Calculated properties

strained cells' levels (r2SCAN, without spin-orbit coupling) run on sulvanite-type Cu₃TaSe₄ (P4̄3m), temperature: 900, bands: hse06, carriers: electrons, doping: 19 finished: electron deformation potential = 2.5 eV
r2SCAN+rVV10 run on scheelite ZrGeO₄ finished: isotropic shear modulus = 99.7 GPa, orientation-averaged Young's modulus = 262 GPa, isotropic Poisson ratio ν = 0.313, C11 = 427 GPa, C12 = 183 GPa, C13 = 144 GPa
BEEF-vdW run on IrCu (R3̄m) finished: minimum optical phonon frequency ω_min at the Γ point (imaginary modes negative) = 117.0 cm-1
r2SCAN run on CaPdAl (Pbcm), (100) facet, top layer Ca, then Pd finished: surface relaxation Δz of the outer Ca atoms (relative to the slab center, outward positive) = -0.03 Å
r2SCAN run on ScPaV2O8 (I-4) finished: NN V–O separation = 1.80 Å, NN Sc–O separation = 2.19 Å, NN Pa–O separation = 2.23 Å
r2SCAN+rVV10 run on CuGaBr₄ (P4̄2c) finished: maximum acousto-optic figure of merit M_2 for longitudinal waves = 66.84 10⁻¹⁵ s³/kg, highest value of the Brillouin figure n⁷p²/(ρv) = 701 10⁻⁹ m² s/kg, dn_avg/dP = 46.15 10⁻³ per GPa, stress-optical constant C_max = 49.14 per TPa
r2SCAN+rVV10 run on Ca(H2PO4)2·H2O (P-1), (001) surface, ending in H over H and O, from the bulk band edges finished: CBM depth below vacuum = 1.4 eV
r2SCAN run on ScIn₂S₄ (Imma) finished: heat of formation = -1.2 eV atom⁻¹
r2SCAN run on Nb5Ga3 (I4/mcm) finished: volume per atom = 17 A^3/atom [measured: volume = 16.78 Å³/atom (diffraction)]
r2SCAN+rVV10 run on amorphous Al51Ca49 oxide (remark: a learned potential made the glass) finished: harmonic vibrational heat capacity per unit mass at 500 K = 0.915 J g⁻¹ K⁻¹, harmonic vibrational heat capacity per unit mass at 600 K = 0.952 J g⁻¹ K⁻¹
r2SCAN with HSE06 band edges run on LaSiBO₅ (P3₁), Eu-for-La substitution (EuLa) finished: number of unpaired electrons per defect of charge 0 = 6, number of unpaired electrons per defect of charge -1 = 7
r2SCAN run on Ca₂Pd₄AuSb₃ (P4̄m2) finished: reflectivity (450 nm) = 40 %, reflectivity (550 nm) = 51 %, reflectivity (633 nm) = 58 %, reflectivity (650 nm) = 60 %
r2SCAN+U run on KFe₃(SO₄)₂(OH)₆ (R3̄m) finished: highest lattice vibrational frequency = 3621 cm-1, highest longitudinal-optic mode frequency at the Brillouin zone centre = 3621 cm-1, average phonon frequency = 726 cm-1, Debye temperature from the mean phonon frequency = 1393 K, largest phonon DOS gap = 2331 cm-1, zero-point energy (ZPE) = 135.0 meV/atom
r2SCAN run on CaPd₄Ag (F4̄3m), (111) facet, top layer a half layer of Ag, then Pd and, on the other side, top layer a half layer of Ag, then 3 Pd finished: γ_avg = 1.29 J/m², mean tensile surface stress τ (in-plane average) = 0.9 N/m
r2SCAN+rVV10 run on MgAl2S4 (R-3m), at 300 K finished: phonon thermal conductivity (κ_ph) = 18 W/mK, κ_L (isotopically pure) = 18 W/mK, lattice thermal conductivity at a grain size of 100 nm = 11 W/mK, lattice thermal diffusivity α_L = 11 mm²/s, volumetric heat capacity at constant volume = 1.72 MJ/(m³ K), heat-capacity-weighted anharmonic phonon linewidth as a percentage of frequency = 1.0
r2SCAN+rVV10 run on Sr₂AlGeP (P2₁/m), (100) facet, top layer SrP, then Sr finished: mean tensile surface stress (τ_11 + τ_22)/2 = 0.9 N/m